Simulation summary

We ran r2SCAN meta-GGA on Li2UO4 [Pnma] and found that its b-axis hole mass mh,b is 2.6 mₑ, its effective mass of holes in the c direction is 3.4 mₑ and its hole effective mass along a is 5.7 mₑ.

We ran r2SCAN meta-GGA on GeW7 [I4/mmm] and found that its average DOS within approximately ±0.2 eV of the Fermi level is 0.495 states/eV per atom.

When As2Ge3Te6 [R3m] is calculated with r²SCAN+rVV10, the LSPR quality factor −ε′/ε″ (λ = 633 nm) is 0.33, the solar absorptivity of the opaque material is 30 %, the T_vis of a 10 nm film is 9 %, the width of the photon-energy range with hyperbolic dispersion is 0.00 eV and the mean imaginary dielectric constant ε₂ due to interband transitions at wavelengths of 800 to 2500 nm is 53.

When RbN3 [P4/mmm] is calculated with MS1, the calculated energy band gap is 4.25 eV.

We ran Boltzmann equation in PET-MAD, on a structure that the potential relaxed and DFT didn't on AuLaTe2 [Pbcm] (temperature: 300) and found that its coherence fraction κC/κL at 300 K (MLIP, BTE) is 18.25 %, its relative weight of the four-phonon channel in the scattering of phonons that carry heat, from MLIP-based Boltzmann transport at 300 K is 16.8 %, its MFP below which phonons contribute 50% of κ_lat at 300 K (ML potential, BTE) is 7.1 nm, its aa component of the lattice thermal conductivity tensor at 300 K (phonon Boltzmann equation, ML interatomic potential) is 0.40 W m-1 K-1, its MLIP-based phonon thermal conductivity in the b direction at 300 K from Boltzmann transport theory is 0.86 W m-1 K-1 and its lattice thermal conductivity along [001] at 300 K obtained by solving the BTE with MLIP force constants is 1.03 W m-1 K-1.

We ran r2SCAN meta-GGA on columbite-type MgO6V2 and found that its percent change in lattice parameter a per 1% change in volume is 0.30, its relative change in lattice constant b (%) for a volume expansion of 1% is 0.43 and its linear strain along c (%) per 1% increase in volume is 0.27.

When TiV2Ga3 [Cmmm] (+2.4% uniaxial strain along [010]) is calculated with PET-OMAD-S (machine-learned potential), the atomic volume is 14.1 A^3/atom.

When CuF2O6S2 [P-1] is calculated with HSE06 hybrid DFT, the calculated energy band gap is 4.16 eV.

Experiment gives B2KO6Sb (Cc) a volume of 12.15 Å³/atom (293 K, diffraction). We ran DFT (PBEsol) on B2KO6Sb [R-3] and found that its atomic volume is 12.6 A^3/atom.

We ran r2SCAN meta-GGA on Ca2LiN3Si [P21/c] and found that its centroid of the Li-projected phonon DOS is 410 cm⁻¹, its centroid of the Ca-projected phonon DOS is 216 cm⁻¹, its centroid of the Si-projected phonon DOS is 502 cm⁻¹ and its centroid of the N-projected phonon DOS is 495 cm⁻¹.

When Cu2GaSc4Zn [R-3m] is calculated with r2SCAN meta-GGA, the plasma frequency ωp is 4.06 eV, the root mean square (RMS) electron velocity on the Fermi surface is 4.21 ×10⁵ m/s, the product of resistivity and mean free path is 13.3 ×10⁻¹⁶ Ω m², the plasma frequency along the direction where it is lowest is 4.06 eV, the highest plasma frequency ωp in any direction is 4.08 eV and the ρ × λ (best axis) is 13.1 ×10⁻¹⁶ Ω m².

When SrMgCoF6 [P-31c] is calculated with r²SCAN+U, the average self-force constant of Sr is 125 N/m, the average self-force constant of Mg is 203 N/m, the average self-force constant of Co is 220 N/m and the average self-force constant of F is 104 N/m.

We ran r²SCAN+rVV10 shifted to the HSE06 gap on La2NI3 [C2/m] and found that its b-axis refractive index at 589 nm is 2.36, its index of refraction at 589 nm along a principal axis tilted 26° from a is 2.37 and its refractive index at 589 nm at 57° to the c axis is 2.44.

We ran r²SCAN with HSE06 band edges on the NiGa/6H-SiC(000-1) interface (remark: this method failed its lab check) and found that its n-SBH is 1.63 eV and its p-SBH is 1.28 eV.

When KLa(SO4)2·H2O [P3221] is calculated with r2SCAN meta-GGA, the principal EFG component Vzz at the K site is -2.38 ×10²¹ V/m², the EFG asymmetry parameter η at the K site is 0.00, the absolute value of the nuclear quadrupole coupling constant of potassium is 3.47 MHz, the highest ν_NQR(K) is 1.74 MHz, the principal EFG component Vzz at the La site is 4.23 ×10²¹ V/m² and the EFG asymmetry parameter η at the La site is 0.98.

We ran r2SCAN meta-GGA on CuLi5O2S [P4/mmm] and found that its energy above the ground-state hull is 64 meV atom⁻¹, its crystal binding energy relative to isolated atoms is 3.83 eV atom⁻¹ and its ρ_calc is 2.42 g/cc.

We ran r2SCAN meta-GGA on O12Sc4Zr3 [P-1] and found that its calculated energy band gap is 4.63 eV.

When Fm-3m Pd(100) deposited on Fd-3m ZnAl2O4(100), fit 3 is calculated with r²SCAN+rVV10, the shortest interatomic distance across the interface is 2.12 Å and the interface dipole is -0.942 eV.

We ran r²SCAN with HSE06's shift on melt-quenched amorphous Hf0.28Al0.21Zr0.21Te0.3O1.9 (remark: a learned potential made the glass) and found that its calculated band gap energy by the Tauc method is 4.258 eV and its refractive index at 633 nm is 2.055.

We ran r2SCAN meta-GGA on Co3Pt2 [Fdd2] and found that its formation energy is -0.03 eV atom⁻¹.

When ordered In0.4Al0.6P0.8Sb0.2 [R3m] is calculated with DFT (PBEsol), the frequency of the lowest Γ-point optical mode (negative values denote imaginary frequencies) is 40.23 cm⁻¹.

We ran r²SCAN+rVV10 and r²SCAN on Al2GaSb3 [Cc] and found that its stiffness coefficient c46 is -8.9 GPa.

When a MnP-type GePd(001) slab is calculated with RPBE (remark: perhaps lowered by a distortion), the surface energy is 0.74 J/m^2.

When free carriers (electrons) in ordered Mg0.2Cd0.8S [R3m] is calculated with HSE06+SOC, the thermoelectric power at 600 K and a carrier density of 1e+18 cm⁻³ is -376 μV/K, the thermoelectric power at 600 K and a carrier density of 1e+19 cm⁻³ is -189 μV/K and the thermoelectric power at 600 K and a carrier density of 1e+20 cm⁻³ is -56 μV/K.